DFT results

La2Si2O7 (space group No. 1), oxygen-site vacancy (V(O)), Wyck. 1a, frac. coords. 0.64 0.04 0.01, most defect-favoring growth limit by r2SCAN with HSE06 band edges (remark: further charges may be stable) → ΔEf(q = +2) with the Fermi energy at the VBM -5.62 eV, ΔEf(q = +1) with the Fermi energy at the VBM -1.82 eV, ΔEf(q = 0) with the Fermi energy at the VBM 1.42 eV
Pt2MgSc2 (space group No. 127) by DFT (r2SCAN) → partial DOS of Sc 3d states at EF per eV and Sc atom 1.09, partial DOS of Pt 5d states at EF per eV and Pt atom 0.17
LiB2C5N (space group No. 38) by DFT (r2SCAN) → calculated band-gap energy 0.56 eV
Pt3IrMg4 (space group No. 123) by DFT (r2SCAN) → volume per atom 15.2 A^3/atom
AlNb2Hf (space group No. 11) by DFT (r2SCAN) → 450 nm reflectance 49 %, 550 nm reflectance 60 %, 633 nm reflectance 60 %, 650 nm reflectance 60 %
Al8Fe4Sm (space group No. 139) by DFT (r2SCAN) → mean atoms-in-molecules (AIM) basin volume for Sm 17.7 Å3, mean atoms-in-molecules (AIM) basin volume for Fe 19.6 Å3, mean atoms-in-molecules (AIM) basin volume for Al 12.0 Å3
NdH2I (space group No. 166) by r2SCAN+rVV10 shifted to the HSE06 gap (remark: 4f levels left out) → calculated offset of the absorption onset above the band gap 0.30 eV, direct absorption edge (α = 10 μm⁻¹) 2.66 eV, linear absorption coefficient (direct transitions, 589 nm) 0.00 per μm, ideal solar conversion efficiency of a 0.5 micron thick PV cell without phonon-assisted absorption 8.3 %
Cr2NbP (space group No. 63) by DFT (r2SCAN) → absolute value of the nuclear quadrupole coupling constant of chromium 4.49 MHz, highest Cr NQR frequency 2.34 MHz, Vzz at the P nucleus 0.72 ×10²¹ V/m², EFG asymmetry parameter η at the P site 0.99
In2AlSb3 (space group I-4m2) by r2SCAN+rVV10 shifted to the HSE06 gap → ordinary index no at 589 nm (E ⊥ c) 4.74, refractive index n in the crystallographic c direction at λ = 589 nm 4.70
NpNiYO6 (space group No. 163) by r2SCAN+U shifted to the HSE06 gap → ordinary index no at 589 nm (E ⊥ c) 2.37, refractive index n in the crystallographic c direction at λ = 589 nm 2.21
CuLa2Ca (space group No. 99) by DFT (r2SCAN) → real part of the relative permittivity at 633 nm -13, ε2 at 633 nm 18
Li2RhIn (space group F-43m) by DFT (r2SCAN) → bare conduction-electron plasma energy Ep 6.22 eV, position of the lowest plasmon resonance 5.15 eV, LSPR quality factor −ε′/ε″ (λ = 633 nm) 0.91, solar absorptance of an opaque sample 29 %, T_vis of a 10 nm film 36 %, average interband contribution to Im(ε) in the 800–2500 nm range 29
ZnBa2Sb (space group No. 38) by r2SCAN+rVV10 → net magnetization 0.17 Bohr magnetons per atom
CdCl2-type CoCl2 (space group R-3m), on the r2SCAN+U+rVV10 structure by G₀W₀@HSE06 with spin-orbit coupling → calculated band-gap energy 5.58 eV [measured: optical gap = 3.35 eV (single crystal, charge-transfer absorption edge)]
Pd7MgAs2 (space group No. 139) by DFT (r2SCAN) → shear modulus 46.4 GPa, Young's modulus 126 GPa, Poisson's ratio 0.36, density ρ 9.49 g/cm^3, bulk modulus (K) 148 GPa, A^U 0.23
EuSbF8 (space group No. 11) by r2SCAN shifted to the HSE06 gap → direct absorption edge (α = 1 μm⁻¹) 4.64 eV, calculated offset of the absorption onset above the band gap 0.00 eV, direct absorption edge (α = 10 μm⁻¹) 5.89 eV, linear absorption coefficient (direct transitions, 589 nm) 0.00 per μm, ideal solar conversion efficiency of a 0.5 micron thick PV cell without phonon-assisted absorption 0.0 %
amorphous Si48H29N23 at 2.464 g/cm³ by r2SCAN+rVV10 (remark: a learned potential made the glass) → electronic contribution to the dielectric constant 8.00, ε_static 11.3
Ti8Fe6IrPt (space group I4/mmm), -1% biaxial strain in the (110) plane by HSE12s → electronic DOS in a window of about ±0.4 eV centered on the Fermi energy 0.365 states/eV per atom
Ti4Ta2In3N3 (space group C2/c) by DFT (r2SCAN) → volume per atom 14.6 A^3/atom
Ag5Se2F2 (space group No. 12) by DFT (r2SCAN) → ⟨q_Bader⟩(Ag) 0.48 e, ⟨q_Bader⟩(Se) -0.43 e, ⟨q_Bader⟩(F) -0.76 e
RuCsBr6 (space group No. 216) by r2SCAN+rVV10 → volume per atom 35.2 A^3/atom
Mg6ZnO7 (space group I4/mmm) by hybrid DFT (HSE06) (remark: doubtful: it includes the strain energy of another functional's geometry) → ΔEf -2.65 eV/atom
Sn2Au2Co (space group No. 156) by WC → electronic DOS in a window of about ±0.2 eV centered on the Fermi energy 0.467 states/eV per atom
Ir(001) on top of LaOBr(001) by r2SCAN+rVV10 with HSE06 band edges → n-type SBH 1.88 eV